Computed values

formula  space group  case  experimental value  theory  remark  result
orthorhombic Li<sub>4</sub>GeSe<sub>4</sub>  Cmcm  -  -  HSE06  -  calculated VBM–CBM gap 2.33 eV
cubic NdPt<sub>2</sub>  Fd-3m  -  formation enthalpy -293.8 kJ/mol (powder, direct synthesis calorimetry)  vdW-DF-cx  -  enthalpy of formation -1.06 eV/atom
Zn8TeSe7  F-43m  Se vacancy, site 24g at 0.5 0.25 0.25, in the growth that favours it most  -  r²SCAN with HSE06 band edges  further charges may be stable  defect formation energy E^f for a mid-gap Fermi level 1.88 eV
monoclinic La<sub>3</sub>Co<sub>2</sub>C<sub>3</sub>  Cm  -  -  r2SCAN  -  enthalpy of formation -0.14 eV/atom